DFT-r2SCAN gives Y2ReO5 in I4/m a DOS effective mass m$_{d}$* of the conduction band of 3.4 m₀, a CB effective density of states at 300 K of 1.6e+20 per cm³, an E$_{CB2}$ − E$_{CB1}$ of 0.01 eV, a hole effective mass m$_{p}$* of 3.4 m₀, a m*$_{DOS}$,h of 15 m₀ and a N$_{V}$ (300 K) of 1.4e+21 per cm³.
DFT-r2SCAN gives monoclinic Cu$_{8}$Ga$_{2}$Al in C2/m, monoclinic a ρλ figure of merit along the worst transport axis of 9.69 ×10⁻¹⁶ Ω m².
DFT-HSE06 predicts that monoclinic La$_{2}$AmO$_{5}$ in C2/c, monoclinic has a calculated minimum direct band gap of 2.66 eV.
DFT-HSE06 gives alpha′-Ga$_{2}$S$_{3}$ in Cc, monoclinic an ε$_{inf}$ of 5.24, a refractive index (RI) of 2.29, a birefringence of 0.060, an electronic zero-frequency reflectivity R(0) of 0.153 and an electronic polarizability of 15.4 Å³ per formula unit. When Ga2S3 (Cc) is measured, the size of the birefringence is 0.0239 (β, monoclinic, single crystal). When Ga2S3 (γ, F-43m) is measured, the electronic permittivity is 5.8 (298 K, infrared reflectivity).
BEEF-vdW predicts that Fe substituting for Al (next to 9 Al and 3 Mo) in MoAl5 in R-3c (10% Fe) has a N(E) within ~0.4 eV of E$_{F}$ of 0.504 states/eV per atom, a spin polarization around the Fermi energy of -9.16 %, a total spin magnetic moment of the cell of 2.127 μ_B and a maximum local spin moment of 1.881 μ_B.
DFT-r2SCAN gives hexagonal Mg$_{4}$Pt$_{2}$GeSi in P$\bar{6}$m2, hexagonal a reflectivity for light of wavelength 450 nm of 48 %, a reflectivity for light of wavelength 550 nm of 51 %, a reflectivity for light of wavelength 633 nm of 50 % and a reflectivity for light of wavelength 650 nm of 50 %.
r2SCAN+rVV10 predicts that orthorhombic LiMnUSe$_{4}$ in Imma, orthorhombic has a NN Li–Se separation of 2.57 Å, a NN Mn–Se separation of 2.65 Å and a NN U–Se separation of 2.73 Å.
DFT-r2SCAN gives a cubic Co$_{5}$Ni$_{3}$(110) slab in Pm$\bar{3}$m, cubic a surface energy σ of 2.55 J/m2.
DFT-r2SCAN predicts that glassy La-Nb-Ga-O (cation ratio La:Nb:Ga = 52:34:14) (remark: a learned potential made the glass) has a static relative permittivity of 21.521.
a dielectric-dependent hybrid + spin-orbit coupling gives a LaScO$_{3}$/KTa$_{0.75}$Sb$_{0.25}$O$_{3}$ heterostructure (substrate: SrHfO$_{3}$(001)) a barrier height for holes going from the first layer to the second layer of 0.155 eV, a calculated E$_{g}$(first layer) of 6.132 eV and a calculated E$_{g}$(second layer) of 3.881 eV.
r2SCAN with spin-orbit coupling, self-consistent predicts that hexagonal RbCr$_{2}$OsO$_{6}$ in P6$_{3}$22, hexagonal has a K (self-consistent r2SCAN+SOC) of 14.05 MJ/m³ and a magnetocrystalline anisotropy energy (MAE) per magnetic atom from self-consistent r²SCAN calculations of 4.559 meV.
DFT-r2SCAN gives tetragonal Ca$_{2}$PdZn$_{4}$Ge$_{3}$ in P$\bar{4}$m2, tetragonal an E$_{f}$ of -0.46 eV atom⁻¹.
r2SCAN with HSE06 band edges gives the F self-interstitial in monoclinic Ca$_{5}$(BO$_{3}$)$_{3}$F in Cm, monoclinic (growth conditions giving the lowest defect formation energy) (remark: further charges may be stable) a defect formation energy E^f for a mid-gap Fermi level of 0.57 eV.
DFT-r2SCAN gives orthorhombic CaAu in Cmcm, orthorhombic a volume per atom of 25.2 Å³ per atom.
rSCAN gives BaLa2O2 in I4/mmm (+3% biaxial strain in the (110) plane) (remark: doubtful: the average over energy may be far from the value at the Fermi level itself, and can even change the other way) a N(E) within ~0.2 eV of E$_{F}$ of 0.896 states/eV per atom.
DFT-r2SCAN predicts that monoclinic Sr$_{8}$PtIn$_{2}$ in C2/m, monoclinic has a relative change in magnetic moment per unit volumetric strain, (dM/M)/(dV/V) of 0.69 and a bulk modulus of 21.1 GPa.
PET-OMat-S (machine-learned potential) gives tetragonal WPt$_{2}$Ni in I4/mmm, tetragonal (in the WRu$_{2}$Ni lattice) (remark: without LO-TO splitting) a highest Γ-point phonon frequency of 239 cm-1.
SevenNet-0 (machine-learned potential) gives rhombohedral Mo$_{3}$Nb$_{3}$Pt$_{2}$ in R32, rhombohedral a lowest zone-centre optic mode frequency (negative when imaginary) of 60.59 cm-1.
DFT-r2SCAN predicts that orthorhombic SrAl$_{2}$O$_{4}$ in Ama2, orthorhombic has a frequency of the strongest IR mode of 810 cm-1, an intensity of the strongest infrared line of 648 km/mol, an infrared intensity sum of 4141 km/mol and a highest polar LO phonon frequency of 949 cm-1.
DFT-r2SCAN predicts that monoclinic La$_{3}$Y$_{4}$S$_{8}$ in C2/m, monoclinic has a shear modulus of 44.8 GPa, a Young modulus of 113 GPa, a Poisson's coefficient ν of 0.26, a calculated density of 4.62 g/cc, a bulk modulus of 77.7 GPa and an elastic anisotropy index Aᵁ of 1.2.
AMSET without the carriers' screening of phonons (r2SCAN's bands fitted to HSE06's, with spin-orbit coupling) gives half-Heusler TiNiSn a fraction of electron scattering due to polar phonons in the pure crystal at 600 K of 95 %, an AMSET n-type PF_best/PF_worst at 600 K and the optimal doping for the best axis of 1.0, a peak n-type thermoelectric power factor S²σ at 600 K along the most favorable axis, from AMSET of 75.1 μW/(cm K²), an AMSET n-type conductivity at 600 K for n = 10¹⁹ cm⁻³ of 111 S/cm and an electron mobility at n = 10¹⁹ cm⁻³ and 600 K (AMSET) of 69 cm² V⁻¹ s⁻¹.
rev-vdW-DF2 gives monoclinic B$_{2}$F$_{4}$ in P2$_{1}$/c, monoclinic a volume per atom of 13.7 Å³ per atom. Experimentally, B2F4 (P21/c) has a volume of 14.07 Å³/atom (diffraction).
DFT-r2SCAN predicts that orthorhombic La$_{2}$FeNiGe$_{4}$ in Amm2, orthorhombic has a ρλ figure of merit along the worst transport axis of 40.5 ×10⁻¹⁶ Ω m².
DFT-r2SCAN gives B2 TiNi in Pm-3m a reflectivity for light of wavelength 450 nm of 51 %, a reflectivity for light of wavelength 550 nm of 39 %, a reflectivity for light of wavelength 633 nm of 25 % and a reflectivity for light of wavelength 650 nm of 24 %.
DFT-r2SCAN gives cubic CaV$_{2}$Al$_{20}$ in Fd$\bar{3}$m, cubic a partial DOS of Ca 3d states at E$_{F}$ per eV and Ca atom of 0.20, a partial DOS of V 3d states at E$_{F}$ per eV and V atom of 0.69 and a partial DOS of Al 3p states at E$_{F}$ per eV and Al atom of 0.16.
HSE06 + spin-orbit coupling predicts that an InAs/In$_{0.8125}$Al$_{0.1875}$As$_{0.375}$P$_{0.625}$ heterostructure (substrate: In$_{0.75}$Al$_{0.25}$As(001)) has a barrier height for electrons going from the first layer to the second layer of 0.536 eV, a barrier height for holes going from the first layer to the second layer of 0.345 eV, a calculated E$_{g}$(first layer) of 0.316 eV and a calculated E$_{g}$(second layer) of 1.20 eV.
DFT-r2SCAN gives trigonal BaMgAu$_{2}$Zn$_{2}$ in P$\bar{3}$m1, trigonal an E$_{f}$ of -0.55 eV atom⁻¹.
DFT-r2SCAN gives trigonal LiBaPO$_{4}$ in P31c, trigonal a vibrational free energy at 50 K of 82 meV per atom, a vibrational free energy at 100 K of 80 meV per atom, a vibrational free energy at 200 K of 69 meV per atom, a vibrational free energy at 298 K of 52 meV per atom, a vibrational free energy at 600 K of -34 meV per atom and a vibrational free energy at 1000 K of -200 meV per atom.
DFT-r2SCAN gives triclinic Cu$_{4}$ZnCdSi$_{2}$S$_{4}$Se$_{4}$ in P1, triclinic an E$_{f}$ of -0.56 eV atom⁻¹.
DFT-r2SCAN gives monoclinic Ba$_{3}$V$_{4}$O$_{13}$ in C2/c, monoclinic a 44 component of the elastic stiffness tensor in Voigt notation of 14.1 GPa, a 55 component of the elastic stiffness tensor in Voigt notation of 16.1 GPa, a 66 component of the elastic stiffness tensor in Voigt notation of 20.4 GPa, a 15 component of the elastic stiffness tensor in Voigt notation of 1.1 GPa, a 25 component of the elastic stiffness tensor in Voigt notation of -3.4 GPa and a 35 component of the elastic stiffness tensor in Voigt notation of -13.7 GPa.
DFT-HSE06 predicts that an orthorhombic IrPTe(010) slab in Pca2$_{1}$, orthorhombic (6.1-Å-thick slab) has a surface ionization potential (IP) of 5.57 eV.
DFT-r2SCAN predicts that orthorhombic NbRhPt in Cmcm, orthorhombic has an imaginary part of the dielectric constant due to interband transitions at 3 eV of 27 and an imaginary part of the dielectric constant due to interband transitions at 5 eV of 12.